Simulation summary

When PTeS₃ (No. 14) is calculated with r2SCAN+SOC, the spin splitting of the valence band is 0.00 meV, the valence-band spin-splitting coefficient α is 0.00 eV Å, the CB spin splitting is 0.00 meV and the linear spin-splitting coefficient of the conduction band is 0.00 eV Å.
When monoclinic benzene (C6H6) (P21/c) (+1.5% biaxial strain in the (001) plane) is calculated with optB88-vdW, the electron effective mass m* is 1.53 m₀.
We ran r2SCAN with HSE06 band edges on a substitutional Li impurity at the Zn site (Li_{Zn}) in ZnPtF₆ (No. 148) (remark: further charges may be stable) and found that its ZPL position for electron capture by a center of charge 0 is 2.88 eV, its lattice relaxation energy for electron capture by the 0 charge state is 0.84 eV, its mean phonon energy ħω for electron capture at q = 0 is 65 meV, its S (Huang–Rhys, lower bound) for e⁻ capture at q = 0 is 12.9, its classical barrier for electron capture by multiphonon emission at a center of charge 0 is 1.24 eV and its vertical emission energy for radiative electron capture by the 0 state is 2.04 eV.
We ran v2-sregTM on ScIr₂In (No. 225) and found that its electronic density of states near the Fermi level (within about 0.2 eV) is 0.187 states/eV per atom and its average electron speed at the Fermi level is 4.275 10⁵ m/s.
We ran r²SCAN on Na₂Pd(SeO₄)₂ (No. 2) and found that its closest Se–O contact distance is 1.62 angstrom, its closest Pd–O contact distance is 2.01 angstrom and its closest Na–O contact distance is 2.34 angstrom.
When Tl2HgSnBr4 (C2/m) is calculated with r2SCAN+rVV10, the valence-band separation Ev1 − Ev2 is 0.61 eV.
We ran GGA-PBEsol on Ga3AlP3Sb (R3m) and found that its ΔEf is -0.3 eV atom⁻¹.
When amorphous Ta0.9Al0.1O2.4 on SiGe is calculated with r2SCAN with hybrid band edges (remark: a learned potential made the glass; this method failed its lab check), the ΔEc (Ta₀.₉Al₀.₁O₂.₄ relative to SiGe) is 0.949 eV and the ΔEv (barrier for holes) is 3.917 eV.
We ran r²SCAN on InSnO₃ (No. 162) and found that its cell volume per atom is 17 Å³/atom.
We ran HSE06 on Cu₁₆Cd₇MnSi₈S₃₂ (No. 8) and found that its ρ is 4.16 g cm⁻³ and its energy above the lowest-energy combination of other phases is -2 meV atom⁻¹.
When Ca₄LaBiTa₂O₁₂ (No. 146) is calculated with r²SCAN, the elastic shear modulus is 55 GPa and the E-modulus is 144 GPa.
When holes in 2H-MoSeS (P63mc) is calculated with HSE06+SOC, the absolute Seebeck coefficient S(T = 300 K) at doping level N = 1e+18 cm⁻³ is 456 uV/K, the absolute Seebeck coefficient S(T = 300 K) at doping level N = 1e+19 cm⁻³ is 262 uV/K, the absolute Seebeck coefficient S(T = 300 K) at doping level N = 1e+20 cm⁻³ is 103 uV/K and the absolute Seebeck coefficient S(T = 300 K) at doping level N = 1e+21 cm⁻³ is 29 uV/K.
When P63/mmc Mg(10-10) on Cmcm FeAl6(001), fit 4 is calculated with r2SCAN+rVV10, the ideal work of separation (W_sep) is 1.66 J m-2, the shortest interatomic distance across the interface is 2.67 angstrom and the work function difference (Mg minus FeAl₆) is -0.830 eV.
When TiRuPdGa (No. 119) is calculated with GGA-PBEsol (remark: without LO-TO splitting), the maximum zone-center phonon frequency (no LO-TO splitting) is 250 1/cm.
We ran PET-OMat-S (machine-learned potential) on B₄N₂PAs (No. 156) (at 12 GPa) and found that its lowest zone-center optical phonon frequency (negative if imaginary) is 129.4 1/cm.
We ran r²SCAN on TiV5Mo6 (Immm) and found that its elastic shear modulus is 46.5 GPa, its E-modulus is 131 GPa, its lateral contraction ratio ν is 0.40, its ρ is 8.39 g cm⁻³, its incompressibility K is 225 GPa and its AU is 2.1.
When La₆CoRh₂Au (No. 146) is calculated with r²SCAN, the lanthanum 5d occupation number per atom is 2.1, the normalized first moment of the occupied La 5d projected density of states about EF is -1.82 eV, the lanthanum 4f occupation number per atom is 0.2, the normalized first moment of the occupied La 4f projected density of states about EF is -1.77 eV, the cobalt 3d occupation number per atom is 8.0 and the normalized first moment of the occupied Co 3d projected density of states about EF is -1.59 eV.
When ScGaAlN₃ (No. 156) ((0001) in-plane biaxial strain of -0.75%) is calculated with HSE06, the calculated direct band gap is 3.187 eV.
We ran r2SCAN+D3(BJ) on SiBiTe₃ (No. 162) and found that its lowest zone-center optical phonon frequency (negative if imaginary) is 26.58 1/cm.
When ZrNbWPd (No. 71) (ε_[010] = +1%, uniaxial) is calculated with r²SCAN, the lowest zone-center optical phonon frequency (negative if imaginary) is 52.89 1/cm.
When CrB-type PrNi is calculated with GGA-PBEsol, the ΔEf is -0.3 eV atom⁻¹. In experiments on it, the formation enthalpy is -56.2 kJ/mol, or -0.291 eV per atom (by direct synthesis calorimetry).
When C₁₆H₃₆Ag₂N₄O₅ (No. 5) is calculated with r2SCAN+rVV10, the electron effective mass along [010] is 1.3 m₀, the effective electron mass along c* is 1.4 m₀ and the a-axis electron effective mass is 12 m₀.
When LiCaNiF₆ (No. 163) (temperature: 300 K) is calculated with r2SCAN+U, the κL along a in a single 100 nm grain is 2.9 W/(m K), the lattice contribution to the thermal conductivity along b within one grain of size 100 nm is 2.9 W/(m K) and the c-axis κph within one 100 nm crystallite is 3.0 W/(m K).
We ran r²SCAN on Mg₂PtSi₂ (No. 127) and found that its DOS at EF with SOC is 0.29 per eV per atom and its cohesive energy including spin-orbit coupling is 4.07 eV atom⁻¹.
We ran r²SCAN on Rb₂UO₂Cl₄·2H₂O (No. 2) and found that its compression modulus is 15 GPa.
We ran r²SCAN on NiCu (No. 59) and found that its reflectivity (450 nm) is 60 %, its reflectivity (550 nm) is 63 %, its reflectivity (633 nm) is 65 % and its reflectivity (650 nm) is 66 %.
When MgGeP₂ (magnesium germanium diphosphide) (No. 122) is calculated with Boltzmann equation in r2SCAN, the relative coherence contribution to the lattice thermal conductivity at 300 K (BTE, r2SCAN) is 0.93 %, the anisotropy factor κ_lat(max)/κ_lat(min) at T = 300 K from the BTE with the r2SCAN meta-GGA is 1.15, the minimum principal component of κph(300 K) from the BTE at the r²SCAN level is 22.57 W/(m K), the average phonon broadening relative to mode frequency at 300 K from the BTE with the r2SCAN functional is 0.67 % and the mean phonon thermal conductivity at 300 K calculated with the r2SCAN functional is 23.66 W/(m K).
We ran r²SCAN on Ta4InGeC2 (P-6m2) and found that its intraband plasma frequency is 4.22 eV, its rms band velocity at the Fermi level is 5.40 ×10⁵ m/s, its ρ0 × λ is 16.0 ×10⁻¹⁶ Ω m², its minimum plasma frequency is 2.60 eV, its max. plasma freq. is 4.83 eV and its electrical resistivity times electron mean free path (ρ·λ) for transport along the best axis is 12.3 ×10⁻¹⁶ Ω m².
We ran PBEsol+DMFT on ScAgNiGa (No. 186) and found that its largest local d moment surviving at long times in the paramagnet is 0.034 μB, its highest instantaneous on-site magnetic moment of the d electrons is 0.997 μB and its quasi-particle mass in units of the bare band mass is 1.081.
When Sr₂Sb (No. 139) is calculated with r2SCAN+rVV10, the product of resistivity and electron mean free path along the least favourable axis is 457 ×10⁻¹⁶ Ω m².
We ran r2SCAN+D3(BJ) on RaSrO2 (R-3m) and found that its low-frequency dielectric constant is 29.
When Ta₃V₃Ir₂ (No. 155) is calculated with r²SCAN, the closest Ta–V contact distance is 2.48 angstrom and the closest V–Ir contact distance is 2.75 angstrom.